Computed values

We ran SevenNet-0 (machine-learned potential) on monoclinic Y2Sc4Al3InN10 (space group C2/m) and found that its formation energy is -1.38 eV/atom. When MnGeAs2 (space group I-42d) is calculated with r2SCAN meta-GGA, the spin moment per Mn atom is 4.09 μ_B. When orthorhombic BiCuNiO4 (space group Imma) is calculated with r2SCAN+U, the (ρλ)_max (worst transport axis) is 666 ×10⁻¹⁶ Ω m². We ran r2SCAN+U on monoclinic MnSiF6 (manganese fluorosilicate) (space group P2_1/c) and found that its mean Mn spin magnetic moment including the spin polarization it induces is 5 μ_B. When monoclinic SrZnCmRuO6 (space group Pc) is calculated with r2SCAN meta-GGA, the energy above hull (E_hull) is 8 meV/atom, the energy of cohesion is 5.36 eV/atom, the density ρ is 8.14 g/cc, the M_tot is 0.00 μB per formula unit and the E_form (SOC) is -2.312 eV/atom. When Mo_P in triclinic AgP15 (space group P-1) is calculated with r2SCAN+rVV10, against HSE06's band edges, the defect donor level below the conduction band edge is 0.92 eV, the defect acceptor level above the valence band edge is 1.06 eV and the distance of the deepest charge transition level from the closer band edge is 0.73 eV. We ran r2SCAN meta-GGA on monoclinic La2NiAgZn (space group P2_1/m) and found that its calculated E_g is 0.00 eV. We ran r2SCAN+rVV10 on Cs2HgGeTe4 (space group C2/c) and found that its mean atomic volume is 41.0 A^3/atom. When A15 V3Pt (space group Pm-3n) is calculated with r2SCAN meta-GGA, the stiffness coefficient c11 is 411 GPa, the stiffness coefficient c12 is 113 GPa and the stiffness coefficient c44 is 93.5 GPa. When rhombohedral AcCu2Al (space group R-3m) is calculated with r2SCAN meta-GGA, the wavelength of the dip in R(λ) is 440 nm and the reflectivity at the dip wavelength is 39 %. When monoclinic GeAs (germanium arsenide) (space group C2/m) is calculated with vdW-DF-cx, the magnetic moment per atom is 0.00 μB per atom. When monoclinic Y3CoNi (space group C2/m) is calculated with r2SCAN meta-GGA, the ⟨q_Bader⟩(Y) is 1.17 e, the ⟨q_Bader⟩(Co) is -1.97 e and the ⟨q_Bader⟩(Ni) is -1.54 e. We ran r2SCAN meta-GGA on orthorhombic Ni4SnAs3 (space group Imm2) and found that its stiffness coefficient c44 is 76.3 GPa, its stiffness coefficient c55 is 41.4 GPa and its stiffness coefficient c66 is 72.4 GPa. We ran HSE06 hybrid DFT on PtPb (space group P63/mmc) and found that its mean atomic volume is 22.0 A^3/atom. When PtPb (P63/mmc) is measured, the volume is 21.49 Å³/atom (diffraction). When a monoclinic BaPbHgO2Br2(010) slab (space group Cm) (6.2 Å film) is calculated with GGA-PBEsol, the surface electron affinity χ is 2.67 eV. When monolayer YOI stacked on monolayer BiITe is calculated with r2SCAN+rVV10 with HSE06 band edges (remark: this method failed a lab check: barrier for holes), the hole barrier from BiITe into YOI is 1.10 eV. When trigonal Ra3Fe2AmO9 (space group P-3m1) is calculated with r2SCAN+U, the energy above hull (E_hull) is 31 meV/atom, the density ρ is 9.04 g/cc and the E_form (SOC) is -2.507 eV/atom. When hexagonal BaSnGe3O9 (space group P-6c2) is calculated with r2SCAN meta-GGA, the energy above hull (E_hull) is 7 meV/atom, the energy of cohesion is 5.13 eV/atom, the density ρ is 4.79 g/cc and the E_form (SOC) is -2.087 eV/atom. We ran mBEEF on Pd_V in orthorhombic InVO4 (indium vanadate) (space group Cmcm) (1 in 6) (remark: doubtful: it includes the strain energy of another functional's geometry) and found that its ΔE_sub is 10.65 eV. We ran r2SCAN meta-GGA on rhombohedral Cs5TlPb8 (space group R-3m) and found that its per-atom electron population of the occupied Cs(5p) states is 6.0, its barycentre of the filled part of the Cs 5p band referenced to the valence band edge E_v is -10.03 eV, its per-atom electron population of the occupied Tl(6s) states is 1.4, its barycentre of the filled part of the Tl 6s band referenced to the valence band edge E_v is -6.05 eV, its per-atom electron population of the occupied Tl(6p) states is 1.8 and its barycentre of the filled part of the Tl 6p band referenced to the valence band edge E_v is -3.01 eV. When orthorhombic FeCo7 (space group Cmmm) is calculated with r2SCAN with spin–orbit coupling, the MAE/V is 0.12 MJ/m³, the magneto-crystalline anisotropy energy E_MCA is 0.0079 meV per magnetic atom, the magnetocrystalline anisotropy field μ₀H_A is 0.14 T, the magnetic hardness parameter κ is 0.19, the theoretical limit of the magnetic energy product (BH)_max is 215 kJ/m³ and the spin magnetization μ₀M is 2.06 T. We ran r2SCAN+rVV10 on orthorhombic Sc2Te3 (scandium(III) telluride) (space group Immm) (at 600 K) and found that its median velocity of phonons carrying heat along the best-conducting direction is 1.7 km s⁻¹ and its median heat-carrier lifetime in the most thermally conductive direction is 9.7 ps. When a sheet of WMo2S6 (space group Cm) (1 layer) is calculated with rVV10, the energy of cleavage is 0.45 J/m². When Tb3GaO6 (space group Cmc21) is calculated with r2SCAN meta-GGA, the root-mean-square displacement of Tb along one axis at 298 K is 0.064 Å, the root-mean-square displacement of Ga along one axis at 298 K is 0.066 Å and the root-mean-square displacement of O along one axis at 298 K is 0.076 Å.